1. AlBiS2 [C2/c]: PBEsol average volume per atom 21.6 Å³/atom
2. TiC (100) (Fm-3m)/AlGaAs2 (100) (P-4m2) [zincblende (110)] stack: r2SCAN+rVV10 with HSE06 band edges (remark: this method failed a lab check: a barrier's change between two metals on one substrate) ΦBn 0.635 eV, ΦBp 1.12 eV
3. YbTe3O8 [P-1, #2]: r2SCAN tellurium 5p occupation number per atom 1.7, DOS-weighted average of E − EF over occupied Te 5p states -7.13 eV, oxygen 2p occupation number per atom 4.8, DOS-weighted average of E − EF over occupied O 2p states -5.15 eV
4. SnPtSe4 [C2/m, #12], sheet, 2 layers: rev-vdW-DF2 reciprocal of the direction-averaged inverse hole effective mass 0.408 m_e
5. TiTaNiGa5 [P4/mmm, #123], on the lattice of TiTaNiAl5: r2SCAN density of states within about 0.2 eV of the Fermi energy 0.541 states/eV per atom, spin polarization ratio near the Fermi energy 1.09 %, Hill-averaged shear modulus GH 73.24 GPa, Young's modulus E in the Hill approximation 184.9 GPa, elastic stiffness c11 203.9 GPa, elastic stiffness c12 108.4 GPa
6. Sr2CaTeO6 [P21/c]: r2SCAN shifted to the HSE06 gap static index of refraction (electronic only) 1.82, ε∞ 3.31, refractive index at 589 nm 1.84, Δn(λ → ∞) 0.009, birefringence at a wavelength of 589 nm 0.009, constringence 51
7. Sc4GeC2 [Cmcm, #63]: r2SCAN (ρλ)_max (worst transport axis) 77.9 ×10⁻¹⁶ Ω m², transport spin polarization 10 %
8. InCuSnS3 [P21/m, #11]: PBEsol min. optical phonon freq. at Γ (imag. as negative) 25.99 cm^-1
9. ZrPtSi [Pnma]: HSE06 with spin–orbit coupling intrinsic Scc(300 K) -50 μV/K, intrinsic Scc(600 K) -43 μV/K, intrinsic Scc(900 K) -44 μV/K
10. BaU2O7 (barium diuranate) [I41/amd, #141], holes: HSE06 with spin–orbit coupling (remark: The holes are so heavy that they may hop rather than move in bands, which the calculation assumes) Seebeck coefficient S at T = 900 K and doping concentration 1e+18 cm⁻³ 857 μV/K, Seebeck coefficient S at T = 900 K and doping concentration 1e+19 cm⁻³ 658 μV/K, Seebeck coefficient S at T = 900 K and doping concentration 1e+20 cm⁻³ 460 μV/K, Seebeck coefficient S at T = 900 K and doping concentration 1e+21 cm⁻³ 259 μV/K
11. PuSb [Fm-3m]: PBEsol average volume per atom 28.9 Å³/atom [experiment: volume = 30.15 Å³/atom (diffraction)]
12. Ca2Pt3Zn4In [P-4m2, #115]: r2SCAN average volume per atom 19.1 Å³/atom
13. ScNb(PO4)2(SO4) [Cc, #9]: r2SCAN dNN(S–O) 1.45 angstrom, dNN(P–O) 1.49 angstrom, dNN(Nb–O) 1.89 angstrom, dNN(Sc–O) 2.03 angstrom
14. RbVOBr2Cl2 [C2, #5]: r2SCAN (remark: doubtful) static relative permittivity 6.2
15. geikielite (MgTiO3) [R-3]: r2SCAN a-axis thermal pressure coefficient at 300 K 4.2 MPa/K, b-axis thermal pressure coefficient at 300 K 4.2 MPa/K, c-axis thermal pressure coefficient at 300 K 4.1 MPa/K
16. K5Cl4F [I4/mmm, #139]: r2SCAN with spin–orbit coupling SOC-induced valence-band spin splitting 0.00 meV, coefficient α of the SOC-induced valence-band spin splitting 0.00 eV Å, conduction-band spin splitting 0.00 meV, spin-splitting coefficient αCB 0.00 eV Å
17. Al substituting for Si at the TiSi(001)/Si(111) interface, 1.95×10¹⁴ per cm²: HSE06 (remark: a nearly equal site gives another shift; the contact is strongly strained; an idealized interface; the same calculation in r2SCAN failed its lab check) site energy w.r.t. the main interface site (substitutional, bulk-like Si) 1.12 eV, relative energy (Si site in the 3rd Si atomic layer vs. main interface site) 0.57 eV, ΔE (substituting for Si in Si atomic layer 2, relative to the main interface site) 0.00 eV, relative energy (Si site in the 2nd atomic layer of TiSi vs. main interface site) 0.08 eV, substitutional impurity energy on the silicon site in the bulk region of TiSi, referenced to the principal interface site 0.58 eV
18. Mg8IrGe2 [C2/m, #12]: r2SCAN zz component of the Ge electric-field-gradient tensor in its principal axis system -1.31 ×10²¹ V/m², size of the Ge NMR quadrupolar coupling CQ 6.22 MHz, highest Ge NQR frequency 1.03 MHz
19. BaTeS3 [Pnma], at 300 K: r2SCAN+rVV10 κL,a 0.80 W/m·K, κL,b 0.72 W/m·K, lattice thermal conductivity along the c axis 0.71 W/m·K
20. ordered AuTe0.5S0.5 [Cm, #8]: HSE06 with spin–orbit coupling undoped electrical conductivity over relaxation time at 300 K 5.1 ×10¹⁸ per Ω m s, undoped electrical conductivity over relaxation time at 600 K 9.2 ×10¹⁸ per Ω m s, undoped electrical conductivity over relaxation time at 900 K 15 ×10¹⁸ per Ω m s
21. Si42.86N57.14 glass (at.%), Au_i defect, mean over sites, Fermi level at the valence band's top, against fcc Au: r2SCAN (remark: the same calculation in HSE06 failed its lab check in oxides; a learned potential made the glass) formation energy in charge state +2 1.59 eV, formation energy in charge state +1 1.12 eV, formation energy in charge state 0 2.96 eV, formation energy in charge state -1 4.34 eV
22. Y2Mn2CoNiGe4 [C222, #21]: MVS density of states within about 0.2 eV of the Fermi energy 0.466 states/eV per atom, spin polarization ratio near the Fermi energy -17.81 %, largest atomic spin magnetic moment 3.686 Bohr magnetons
23. Ru2Co2Ni3 [Cmmm]: PBEsol total magnetic moment per atom 0.67 μ_B/atom
24. CsIO4 [Pnma]: r2SCAN average on-site IFC (Cs) 30 N/m, average on-site IFC (I) 1001 N/m, average on-site IFC (O) 229 N/m
25. Mn2Al5 [P63/mmc, #194]: r2SCAN energy cost of the most favourable interchange of two atoms of different species 1.31 eV
26. BiIn2Te4 [P4/nnc, #126]: r2SCAN+rVV10 slope of Eg versus pressure -90.1 meV/GPa, calculated ∂Eg/∂(ln V) 1.70 eV, calculated direct-gap volume deformation potential aV 1.68 eV, incompressibility K 18.8 GPa
27. Ga3Al3P4Bi2 [Pmm2]: AM05 calculated direct gap Eg,dir 0.178 eV
28. Ta2Ti3Ir [R-3m, #166]: HSE06 bulk modulus B 195 GPa
29. Ba3Al4O9 [P-1, #2], at 300 K: r2SCAN 50% quantile of the κL-weighted phonon frequency distribution for a 100 nm grain size 49 cm^-1, 90% quantile of the κL-weighted phonon frequency distribution for a 100 nm grain size 326 cm^-1
30. AuNb(PO4)2 [C2/m, #12]: r2SCAN with spin–orbit coupling (remark: The undoped crystal's own electrons and holes change the coefficient by 10 μV/K or more up to 10¹⁹ per cm³ at 900 K, and the second set's often at heavier doping and lower temperature too. Those values hang on the gap, and on giving electrons and holes the same relaxation time. r2SCAN usually makes a gap too narrow. HSE06 gives these bands a gap of 2.25 eV; The holes are so heavy that they may hop rather than move in bands, which the calculation assumes) thermoelectric power of the undoped crystal at 900 K -782 μV/K
31. AgInSe2O8 [C2/m, #12]: PBEsol enthalpy of formation -0.82 eV/atom
32. LaPtO3 [Pbcm, #57]: r2SCAN total magnetic moment per atom 0.00 μ_B/atom